Computed values

1. YAuO2 (space group P63/mmc): DFT (PBEsol) crystal density 8.163 g cm⁻³, average nearest-neighbor distance 2.071 Å, lattice parameter a 3.533 Å, lattice constant c 11.96 Å, average of the 2 shortest interatomic distances from the Au site 2.006 Å
2. BiYO2I2 (space group P4mm), gap: HSE06, wavelength: 775, thickness: 500: r2SCAN with independent particles and HSE06's gap, where absorption reaches 1 per μm (remark: by direct transitions alone, 0.49 eV above the indirect gap) photon energy at which the absorption coefficient reaches 1 μm⁻¹ 3.13 eV
3. Cs3AuSn4 (space group Pmmn): r2SCAN+rVV10, averaged at 300 K ⟨mh*⟩ 0.46 m0
4. zinc-blende InP (space group F-43m), [001] axis strained uniaxially by -3%: rev-vdW-DF2 (remark: doubtful: the gap is so narrow that the bands may be inverted) hole effective mass (harmonic mean over directions) 0.058 m0 [expt.: unstrained InP (F-43m): hole mass 0.4 m_e (298 K)]
5. HfAuCsSe2S (space group Cmcm), spin-restricted: r2SCAN meta-GGA crystal density 7.18 g cm⁻³, cohesive energy per atom 4.27 eV per atom
6. IrI3 (space group C2/m): r2SCAN+rVV10 crystal density 7.26 g cm⁻³, decomposition energy ΔEd (compound minus competing phases) -99 meV atom⁻¹, cohesive energy per atom 3.19 eV per atom [expt.: density 7.4 g/cm³ (monoclinic)]
7. ZrAcLiO4 (space group P4/nmm): r2SCAN, harmonic lowest Γ-point optical phonon frequency (r2SCAN, negative if imaginary) 54 cm-1, r2SCAN frequency of the highest-lying Γ phonon before the LO-TO correction 734 cm-1, lowest cell-doubling phonon frequency (r2SCAN, negative if imaginary) 30 cm-1, wavenumber of the largest imaginary mode at the r²SCAN level (written as negative, 0 if absent) 0 cm-1, maximum phonon wavenumber at the r2SCAN level 813 cm-1, first moment of the normalized r2SCAN phonon density of states 314 cm-1
8. WTa2CTe2 (space group P3m1): r2SCAN+rVV10 crystal density 11.72 g cm⁻³, decomposition energy ΔEd (compound minus competing phases) 252 meV atom⁻¹, cohesive energy per atom 6.51 eV per atom, density of states at the Fermi level 0.41 per eV per atom
9. half-Heusler PdYSb (space group F-43m), neutral palladium self-interstitial, 24-atom supercell, elemental reference states: LAK (remark: doubtful: it includes the strain energy of another functional's geometry) energy of formation 0.68 eV
10. MgNi2 (space group P63/mmc): r2SCAN meta-GGA net magnetic moment μ 0.24 μB/atom
11. Ta2Ru3Ti (space group P-3m1): MACE-MPA-0 (machine-learned potential) mean atomic volume 15.4 Å³ per atom
12. BeFe2Mn4Si2 (space group Amm2): r2SCAN meta-GGA mean atomic volume 12.1 Å³ per atom
13. TaScO3F2 (space group Pba2): G0W0 with the Bethe-Salpeter equation (from r2SCAN) (remark: estimated for the indirect exciton, with the direct one at 4.63 eV) calculated Eg^opt (G0W0+BSE) 3.86 eV
14. Cr2B (space group I4/mcm): DFT-LDA enthalpy of formation -0.42 eV per atom
15. alpha-SnO (space group P4/nmm), sheet, 2 layers: rev-vdW-DF2 cleavage energy Ecl 0.42 J m-2
16. ordered Sc0.5Al0.5N (space group P-4m2): DFT (PBEsol) polycrystalline shear modulus in the Voigt-Reuss-Hill approximation 58.11 GPa, Young's modulus (Voigt–Reuss–Hill average) 156.4 GPa, elastic stiffness coefficient c11 295.3 GPa, elastic stiffness coefficient c12 65.97 GPa, elastic stiffness coefficient c13 143.7 GPa
17. NbO (space group Pm-3m), external pressure of 1.5 GPa: PET-OMAD-S (machine-learned potential) longitudinal sound speed in the polycrystalline material 7.372 km/s, aggregate shear-wave velocity VS 4.013 km/s, Debye temperature ΘD from the average sound velocity 578.8 K [expt.: NbO (ordered defect NaCl, Pm-3m) at ambient pressure: Debye temperature 657 K (calorimetric, extrapolated to 0 K)]
18. CsKCd2F6 (space group Pmc21): r2SCAN+rVV10 mean atomic volume 16.9 Å³ per atom
19. solid solution of 30 mol% InSe in GaSe, Cd-doped at a level of 10^16.15 cm⁻³, after growth at 510 °C with anion share 1: r2SCAN decimal logarithm of the hole number density per cubic centimetre 16.10, acceptor ionization energy EA 0.105 eV, dopant chemical potential relative to saturation -0.0710 eV
20. MgCN2 (space group R-3m): DFT-LDA lowest ω_opt(Γ) (< 0 if imaginary) 265.4 cm-1
21. Nb2Mg4O9 (space group P-3c1): r2SCANh mean atomic volume 10.7 Å³ per atom [expt.: volume 10.79 Å³/atom (diffraction)]
22. double perovskite ReMgBa2O6: r2SCAN meta-GGA crystal density 7.31 g cm⁻³, decomposition energy ΔEd (compound minus competing phases) -51 meV atom⁻¹, cohesive energy per atom 5.72 eV per atom
23. TlMoF4 (space group C2/c): r2SCAN+U enthalpy of formation -2.55 eV per atom
24. cubic Na3SbSe4 (space group I-43m): HSE06@PBE calculated direct band gap 1.992 eV
25. PaTe (space group Pm-3m): r2SCAN+rVV10 net magnetic moment μ 0.00 μB/atom
26. RuCuNb2 (space group P4/mmm): DFT (PBEsol) lowest ω_opt(Γ) (< 0 if imaginary) 118.0 cm-1
27. BiSCl (space group P2_1/m): r2SCAN+rVV10 crystal density 5.78 g cm⁻³, decomposition energy ΔEd (compound minus competing phases) 13 meV atom⁻¹, cohesive energy per atom 3.13 eV per atom [expt.: BiSCl (Pnma): density 6.04 g/cm³ (298 K, X-ray)]
28. AlRuTi (space group I4mm): MACE-MPA-0 (machine-learned potential) enthalpy of formation -0.64 eV per atom
29. AlBAs2 (space group R3m), external pressure of 10 GPa: DFT (PBEsol) (remark: without LO-TO splitting) highest optical phonon frequency at Γ 678 cm-1
30. Mo2FeCaO8 (space group P2): r2SCAN+U largest site-resolved magnetic moment 3.44 μB, saturation magnetization 0.00 T, min(E_non-FM) − EFM -1.2 meV per magnetic atom
31. B2 BaS: r2SCAN meta-GGA enthalpy of formation -2.24 eV per atom [expt.: BaS (Fm-3m): formation enthalpy -459 kJ/mol (298 K, thermochemical tables)]
32. hcp Lu, +3% biaxial (0001) strain at constant perpendicular cell length: DFT (PBE) electronic DOS in a window of about ±0.2 eV centered on the Fermi energy 1.766 states/eV per atom, mean carrier speed at the Fermi energy 2.874 10⁵ m/s, ΔE vs. the undeformed cell 19.67 meV atom⁻¹, average in-plane stress (tensile positive) 3.283 GPa